DFT results

With DFT (r2SCAN), we obtain for half-Heusler LiMgAs a density of 3.02 g/cm³, an energy above competing phases of -88 meV/atom and a cohesive energy of 2.95 eV/atom.
With DFT-PBE, we obtain for indium incorporated on the germanium sublattice (In_Ge) in ordered Sn0.5Ge0.5O2 (Cmmm, No. 65) (1 of 4 replaced) a substitution energy of 1.82 eV.
Calculations on Li5ScIr2 (I-42d, No. 122) with DFT (r2SCAN) yield a volume of 14.5 Å³/atom.
With DFT-PBE, we obtain for the (110) surface of VZn3 (Pm-3m) a work function of 4.16 eV.
With DFT-PBEsol, we obtain for ZrTiGe2Si2 (C2) (+3% biaxial strain in the (001) plane, other dimensions held) a density of states within about 0.2 eV of the Fermi level of 0.358 states/eV per atom, an energy relative to the unstrained cell of 24.40 meV/atom and a mean in-plane stress, positive in tension of 7.721 GPa.
Experiment gives BN (hexagonal layered, P63/mmc) a smallest direct gap of 6.36 eV (film, 300 K, photocurrent excitation spectroscopy). Calculations on BN (Fmm2) with PBE0@PBE yield a computed smallest direct gap of 6.631 eV.
With DFT-PBEsol, we obtain for KInSe2 (I4/mcm, No. 140) a lowest optical phonon at the zone centre (negative if imaginary) of 62.64 cm⁻¹, a mean electronic relative permittivity of 6.140, a mean linear thermal expansion coefficient at 300 K of 27.32 10⁻⁶/K, a thermal expansion coefficient across the c axis at 300 K of 33.51 10⁻⁶/K, a thermal expansion coefficient along the c axis at 300 K of 14.94 10⁻⁶/K and a mean Grüneisen parameter at 300 K of 1.277.
Calculations on Mg2Ti3F15 (P2/m, No. 10) with DFT (r2SCAN) (remark: the magnetic order is undecided) yield a largest atomic moment of 0.32 μB, a magnetisation of 0.04 T, a size of the spin polarisation at Fermi level of 100 % and a lead of parallel spins over the best other order of 0.0 meV per magnetic atom.
Calculations on LiBGeO4 (I-4, No. 82) (+1.6% (001) biaxial strain) with r2SCAN+rVV10 yield a computed band gap of 5.27 eV.
With DD-r2SCANH with spin-orbit coupling, we obtain for HgZr2O4F2 (C2/m, No. 12) a computed band gap of 6.12 eV.
Calculations on TiWN (P3m1) (on the lattice of TiWC) with DFT (r2SCAN) yield a density of states within about 0.2 eV of the Fermi level of 0.449 states/eV per atom, a mean Fermi velocity of 5.247 10⁵ m/s, a Drude plasma energy (mean over directions) of 5.447 eV, a Drude plasma energy (in the basal plane) of 5.279 eV, a Drude plasma energy (along c) of 5.768 eV and a resistivity times mean free path, ρλ (mean over directions) of 9.776 10⁻¹⁶ Ω m².
With isotropic Eliashberg theory in PBEsol, we obtain for SrRhH3 (Pm-3m, No. 221) a superconducting temperature by isotropic Eliashberg theory of 0.0 K.
With PW91, we obtain for ordered Hg0.5Zn0.5S (P3m1, No. 156) (uniaxial strain ε = +0.8% along [0001]) a lowest optical phonon at the zone centre (negative if imaginary) of 33.21 cm⁻¹.
With DFT (r2SCAN), we obtain for SrCaTc2O6 (Pmn2_1, No. 31) a computed least direct gap of 1.42 eV.
Experimentally, InS (Pnnm) has a volume of 23.29 Å³/atom (diffraction). Calculations on InS (Fm-3m) with DFT-PBEsol yield a volume of 21.8 Å³/atom.
With DFT-PBE, we obtain for Nb3CoB4 (Immm, No. 71) a density of 7.00 g/cm³, a cohesive energy of 6.87 eV/atom and a states at Fermi level of 0.27 per eV per atom.
With DFT-PBEsol, we obtain for Ti3CdN (Pm-3m) a density of 6.34 g/cm³ and a states at Fermi level of 0.92 per eV per atom.
With r2SCAN+rVV10, we obtain for SrScSbTe (P4/mmm, No. 123) a volume of 30.8 Å³/atom.
Calculations on GaCrF6 (R-3, No. 148) with r2SCAN+U yield a formation energy of -2.98 eV/atom.
With r2SCAN with independent particles and HSE06's gap, we obtain for SnF3 (R-3) an electronic permittivity by independent particles of 2.60, a Abbe number of 24.1, a spread of the onset of absorption between polarisations of 0.14 eV, a limiting solar efficiency of a film 500 nm thick of 0.0 % and an absorption coefficient at 589 nm of 0.00 per μm.
Calculations on BaCaSb (I4/mmm) with r2SCAN+rVV10 yield a density of 4.45 g/cm³, an energy above competing phases of -45 meV/atom, a cohesive energy of 3.57 eV/atom and a states at Fermi level of 0.21 per eV per atom.
Calculations on Na4Fe2O5 (C2/m, No. 12) with DFT (r2SCAN) yield a formation energy of -1.58 eV/atom.
Calculations on MgS2 (Pnnm) with hybrid DFT (HSE06) yield a computed band gap of 3.04 eV.
With hybrid DFT (HSE06), we obtain for Li4SrN2 (I4_1/amd, No. 141) a computed least direct gap of 2.08 eV.
Calculations on NbIr3 (Pm-3m, No. 221) with DFT-PBEsol yield a formation energy of -0.62 eV/atom.
With r2SCAN+rVV10, we obtain for NaAsTe2 (Cc, No. 9) a volume of 31.2 Å³/atom.
Calculations on rock-salt BaSe (Fm-3m) (-1.5% uniaxial strain along [110], other dimensions held) with DFT-PBEsol (remark: doubtful) yield a mean electron effective mass of 0.39 m_e.
Calculations on KCrPO4 (C2/c, No. 15) with DFT-PBEsol yield a density of 3.19 g/cm³.
With DFT-PBE, we obtain for B2 TiZn a formation energy of -0.20 eV/atom.
Calculations on PdPt2Bi2Te2 (R3m, No. 160) (element: Pt) with DFT (r2SCAN) yield a mean screening shift of Pt 4f7/2 of 0.62 eV.
With DFT-PBE, we obtain for TaNbN2 (P-6m2) a volume of 10.9 Å³/atom.
With PBEsol+D3, we obtain for cesium auride (CsAu) (Pm-3m, No. 221) a mean electron effective mass of 0.21 m_e.